Calculations on MnPSe3 (space group R-3) with DFT (r2SCAN) yield a Neel temperature of 98 K, a Curie Weiss temperature of -187 K, a magnon bandwidth of 16 meV, a fastest magnon speed of 9.6 km/s and a slowest magnon speed of 1.9 km/s. Experimentally, it has a Néel temperature of 74 K, a Curie-Weiss temperature of -201 K and a highest magnon energy of 8.5 meV (at 15 K, by inelastic neutron scattering, on a powder).
Calculations on NiCO3 (space group R-3c) with r2SCAN+U yield a Neel temperature of 17 K, a mean field temperature of 25 K, a Curie Weiss temperature of -9.5 K, a magnon bandwidth of 7.3 meV and a fastest magnon speed of 1.7 km/s. Experimentally, it has a Néel temperature of 25.2 K.